Simulation summary

monazite-type BiPO₄ (space group P2₁/c)
functional: r²SCAN
high-frequency dielectric constant ε∞ (r2SCAN): 4.18

α-Si₃N₄ (space group P31c)
functional: r²SCAN
average volume per atom: 10 A^3/atom
observed: volume 10.49 Å³/atom (diffraction)

InHf₂N₂ (space group P2/m)
functional: r2SCAN+D3(BJ)
average volume per atom: 16 A^3/atom

CdNi2F6 (space group P-31m)
functional: r2SCAN+U
remark: the magnetic order is undecided
net magnetization: 0.0 Bohr magnetons per atom

Mn2Al13 (space group P-1)
functional: r²SCAN
elastic tensor component C44: 22.5 GPa
elastic tensor component C55: 62.8 GPa
elastic tensor component C66: 36.8 GPa
elastic tensor component C14: 4.9 GPa
elastic tensor component C15: 4.3 GPa
elastic tensor component C16: -1.2 GPa

Ni₂Mn₃Si (space group Fd3̄m)
functional: r²SCAN
incompressibility: 136 GPa

V₃P₄O₁₆ (space group P2₁/c)
functional: r2SCAN+U shifted to the HSE06 gap
calculated absorption threshold measured from the band-gap energy: 0.18 eV
threshold energy for direct absorption of 10 per micrometer: 4.10 eV
α_direct at λ = 589 nm: 0.00 per μm
maximum theoretical PV efficiency for a 0.5-micrometer-thick absorber (direct absorption only): 8.1 %

AuZnCuS₂ (space group R3m)
functional: HSE
calculated band-gap energy: 0.8 eV

Mg2Cd2Se3Te (space group C2)
functional: PET-MAD-S 1.6+D3(BJ) (machine-learned potential)
G_Hill: 15.64 GPa
modulus of elasticity (Hill average): 42.19 GPa
Voigt-Reuss-Hill Poisson ratio ν_VRH: 0.348
vL (polycrystal): 3.810 km s⁻¹
polycrystalline transverse sound velocity: 1.838 km s⁻¹
θD from elastic constants: 201.1 K

InGaZnO4 (space group P2/m), N on O's site next to interstitial H, an ordered alloy
functional: r²SCAN
metastable trap level Et − Ev (+4/+3): -0.51 eV

Ba4AgTe3 (space group Pmmm)
functional: r2SCAN+rVV10
ρλ along the worst axis: 70.0 ×10⁻¹⁶ Ω m²

PbTl₃Br₅ (space group P4₁)
functional: r2SCAN+rVV10
mean Tl Bader volume: 30.2 Å³
mean Pb Bader volume: 24.8 Å³
mean Br Bader volume: 34.8 Å³

NbWS₂Se₂ (space group P6̄m2)
functional: GFN1-xTB (tight binding)
remark: without LO-TO splitting
top zone-centre optical mode: 433 cm^-1

chalcopyrite CdSnP2 (space group I-42d)
functional: r2SCAN + spin-orbit coupling
remark: The undoped crystal's own electrons and holes change the coefficient by 10 μV/K or more up to 10¹⁸ per cm³ at 900 K, and the second set's often at heavier doping and lower temperature too. Those values hang on the gap, and on giving electrons and holes the same relaxation time. r2SCAN usually makes a gap too narrow. HSE06 gives these bands a gap of 1.24 eV
intrinsic Seebeck coefficient at 600 K with DOS scattering: -692 μV K⁻¹
intrinsic Seebeck coefficient at 900 K with DOS scattering: -449 μV K⁻¹

YSc2AuC (space group P4/mmm)
functional: r²SCAN
interband ε2 at 0.5 eV: 35
interband ε2 at 0.75 eV: 20
interband ε2 at 1 eV: 15
interband ε2 at 1.25 eV: 13
interband ε2 at 1.5 eV: 13
interband ε2 at 2 eV: 14

SnY₄Ge₂ (space group I4̄2d)
functional: HSE
bandgap calculated with spin–orbit coupling (SOC): 0.00 eV

CoWNb (space group Fddd)
functional: r²SCAN
ρλ along the worst axis: 22.0 ×10⁻¹⁶ Ω m²

PtTa₅ (space group C2/m), (110) facet, 9.5 Å thick film
functional: BEEF-vdW
electronic density of states near the Fermi level (within about 0.2 eV): 0.807 states/eV per atom

C₂H₁₈N₈O₈P₂ (space group P1̄)
functional: r2SCAN+rVV10
electron effective mass along a direction 8° from the reciprocal axis c*: 0.65 m_0
me* at 3° from [110]: 0.90 m_0
me* at 8° from [11̄0]: 1.0 m_0

SiMoO₅ (space group C2/c)
functional: SevenNet-0 (machine-learned potential)
average volume per atom: 13 A^3/atom

hexagonal Pd₂Ge (space group P6̄2m)
functional: DFT-LDA
enthalpy of formation: -0.6 eV atom⁻¹

Co₄Nb₃B₇ (space group Cmcm)
functional: PBEsol+DMFT at 600 K with a fixed double counting
share of the density of states projected onto magnetic ions at the poorer gap edge in dynamical mean-field theory (0 if there is no gap or a wide band sets it): 0.00 %

Pd₂Ga/4H-SiC(0001) Schottky contact
functional: r2SCAN with HSE06 band edges
remark: this method failed its lab check
n-type Schottky barrier: 1.45 eV
p-type Schottky barrier: 1.69 eV

CdSiAsP (space group Cc), C on As's site, in the growth that favours it most
functional: r2SCAN with HSE06 band edges
formation energy in the 0 charge state with the Fermi level at the valence band maximum: 3.00 eV
formation energy in the -1 charge state with the Fermi level at the valence band maximum: 3.02 eV

Cr₂Sr₅N₆ (space group C2/c), absolute temperature 300 K
functional: r²SCAN
lattice thermal conductivity κL of an individual 100 nm crystallite along the a axis: 1.4 W/(m K)
b-axis lattice thermal conductivity of a single 100 nm grain: 1.2 W/(m K)
grain-interior phonon thermal conductivity parallel to c at 100 nm grain size: 1.1 W/(m K)

CrAl3 (space group I4/mmm), -1% uniaxial strain along [001]
functional: DFT-LDA
remark: not the ground state
average volume per atom: 14 A^3/atom

C₈H₅FeNO₂S (space group P2₁/m)
functional: r2SCAN+rVV10
VB1–VB2 splitting: 0.00 eV

FeSi (space group P6/mmm)
functional: DFT-LDA
net magnetization: 0.5 Bohr magnetons per atom
observed: FeSi (phase not stated): saturation moment per atom 0.1 μB (5 K, disordered alloy, per Fe atom, magnetisation measurements)

Sc₂BaSi₃O₁₀ (space group P2₁/m), Mg atom occupying a Sc lattice site
functional: r2SCAN with HSE06 band edges
unpaired-electron count n_unp at a net charge of +1: 0.00
unpaired-electron count n_unp at a net charge of 0: 1
unpaired-electron count n_unp at a net charge of -1: 0.00

CS₁₄ (space group R3̄m), pressure: 8 GPa
functional: HSE06+D3
unit-cell parameter a: 9.704 Å
unit cell dimension c: 10.57 Å
density ρ: 2.662 g cm⁻³
mean nearest-neighbour distance: 1.921 Å
shortest S–neighbor distance in the first coordination shell: 1.537 Å
first-shell S bond distance (max.): 2.017 Å
observed: CS14 (R-3m) at ambient pressure: a = 10.668, c = 11.551 Å (diffraction)

RuRh₃Sr₈O₁₆ (space group I4̄)
functional: r²SCAN
n(Rh 4d) per atom summed over filled states: 7.0
DOS-weighted average of E − EF over occupied Rh 4d states: -3.25 eV
n(Ru 4d) per atom summed over filled states: 5.7
DOS-weighted average of E − EF over occupied Ru 4d states: -4.60 eV
n(O 2p) per atom summed over filled states: 5.1
DOS-weighted average of E − EF over occupied O 2p states: -3.12 eV

Ga₃Co₂Mn (space group P4/mmm), -3.6% (110) biaxial strain
functional: r2SCAN+rVV10
electronic density of states near the Fermi level (within about 0.2 eV): 0.351 states/eV per atom
near-EF spin polarization: -11.47 %
maximum local spin moment: 2.975 Bohr magnetons
strain energy: 29.98 meV atom⁻¹
mean in-plane stress σ∥ (positive = tensile): -11.85 GPa